First-principles data

Q: What does r2SCAN give for Pt6Ga8Si (space group R-3, rhombohedral)?
A: The ΔE_hull is 61 meV/atom, the cohesion energy is 4.71 eV atom⁻¹, the DOS at the Fermi level is 0.20 per eV per atom, the band value of the electronic specific heat coefficient is 6.9 mJ/(mol K²), the calculated density is 11.96 g/cm3 and the DFT+SOC formation energy is -0.589 eV atom⁻¹.

Task: estimate the r2SCAN, harmonic, at constant volume result for rock-salt TiC (space group Fm-3m) (element: Ti).
Answer: harmonic heat capacity CV at 298 K (r2SCAN) 33.8 J/(mol K)
Experiment gives TiC (Fm-3m) a heat capacity of 34.3 J/(mol K) (298 K).

Q: What does r2SCAN give for Ti4RuPd (space group P4/mmm)?
A: The ΔE_hull is 6 meV/atom, the cohesion energy is 5.36 eV atom⁻¹, the DOS at the Fermi level is 0.66 per eV per atom, the band value of the electronic specific heat coefficient is 9.30 mJ/(mol K²) and the calculated density is 7.13 g/cm3.

Task: estimate the PBEsol+DMFT result for Ni5InP (space group P4/mmm, tetragonal).
Answer: Sommerfeld coefficient 4.669 mJ/(mol K²)

Q: What does r2SCAN+rVV10 give for CsNaS (space group P4/nmm, tetragonal)?
A: The entropy of lattice vibrations at 50 K is 20.7 J/(mol K), the entropy of lattice vibrations at 100 K is 50.7 J/(mol K), the entropy of lattice vibrations at 200 K is 93.9 J/(mol K), the entropy of lattice vibrations at 298 K is 121.8 J/(mol K), the entropy of lattice vibrations at 600 K is 173.1 J/(mol K) and the entropy of lattice vibrations at 1000 K is 210.9 J/(mol K).

Q: What does r2SCAN give for Y2NbRu2 (space group Immm, orthorhombic)?
A: The ΔE_hull is 11 meV/atom, the cohesion energy is 5.79 eV atom⁻¹, the DOS at the Fermi level is 0.76 per eV per atom, the band value of the electronic specific heat coefficient is 8.95 mJ/(mol K²) and the calculated density is 7.45 g/cm3.

Q: What does r2SCAN+U give for CsVF4 (space group P2/c)?
A: The entropy of lattice vibrations at 50 K is 24.0 J/(mol K), the entropy of lattice vibrations at 100 K is 62.4 J/(mol K), the entropy of lattice vibrations at 200 K is 127.2 J/(mol K), the entropy of lattice vibrations at 298 K is 175.8 J/(mol K), the entropy of lattice vibrations at 600 K is 271.8 J/(mol K) and the entropy of lattice vibrations at 1000 K is 346.2 J/(mol K).

Task: estimate the r2SCAN, harmonic result for Al2TiO5 (space group P-1).
Answer: r2SCAN phonon entropy Sph(298 K) 97.6 J/(mol K), r2SCAN frequency of the highest-lying Γ phonon before the LO-TO correction 827 1/cm, most negative vibrational frequency with the r2SCAN meta-GGA (0 if all frequencies are real) 0 1/cm, lowest zone-center optical phonon frequency from r2SCAN (imaginary modes shown as negative) 195 1/cm, centre of gravity of the r²SCAN vibrational density of states 462 1/cm and zero-point energy (ZPE) calculated with r2SCAN 86.0 meV/atom
Experimentally, Al2TiO5 (Cmcm) has a standard entropy of 109.62 J/(mol K) (298 K).

Task: estimate the PBEsol+DMFT result for RhNiSi3Ge (space group P2/m, monoclinic).
Answer: Sommerfeld coefficient 3.318 mJ/(mol K²)

Q: What does r2SCAN give for Ag2Mn3S6 (space group C2/m, monoclinic)?
A: The CV at 50 K is 76 J/(mol K), the CV at 100 K is 158 J/(mol K), the CV at 200 K is 232 J/(mol K), the CV at 298 K is 253 J/(mol K), the CV at 600 K is 268 J/(mol K) and the CV at 1000 K is 273 J/(mol K).

Task: estimate the r2SCAN result for Ti5Fe4Ni (space group P4/mmm).
Answer: ΔE_hull 16 meV/atom, cohesion energy 4.92 eV atom⁻¹, DOS at the Fermi level 0.49 per eV per atom, band value of the electronic specific heat coefficient 11.5 mJ/(mol K²) and calculated density 6.60 g/cm3

Task: estimate the PBEsol+DMFT result for a sheet of ZrV2SnSe8 (space group C2) (2 layers).
Answer: Sommerfeld coefficient 31.61 mJ/(mol K²)

Q: What does PBEsol+DMFT give for Cr2Pt3Cu (space group P4/mmm, tetragonal)?
A: The Sommerfeld coefficient is 36.990 mJ/(mol K²).

Q: What does r2SCAN give for Ti4Ru (space group R-3m)?
A: The ΔE_hull is 0.0 meV/atom, the cohesion energy is 5.35 eV atom⁻¹, the DOS at the Fermi level is 0.86 per eV per atom, the band value of the electronic specific heat coefficient is 10.10 mJ/(mol K²) and the calculated density is 6.10 g/cm3.

Task: estimate the r2SCAN result for TaIr4Al5 (space group P4/mmm).
Answer: ΔE_hull 31 meV/atom, cohesion energy 6.33 eV atom⁻¹, DOS at the Fermi level 0.17 per eV per atom, band value of the electronic specific heat coefficient 4.0 mJ/(mol K²), calculated density 12.83 g/cm3 and DFT+SOC formation energy -0.867 eV atom⁻¹

Task: estimate the r2SCAN result for Ba2AgRuO6 (space group Pmmn, orthorhombic).
Answer: ΔE_hull 50 meV/atom, cohesion energy 4.76 eV atom⁻¹, DOS at the Fermi level 0.31 per eV per atom, band value of the electronic specific heat coefficient 7.3 mJ/(mol K²) and calculated density 6.75 g/cm3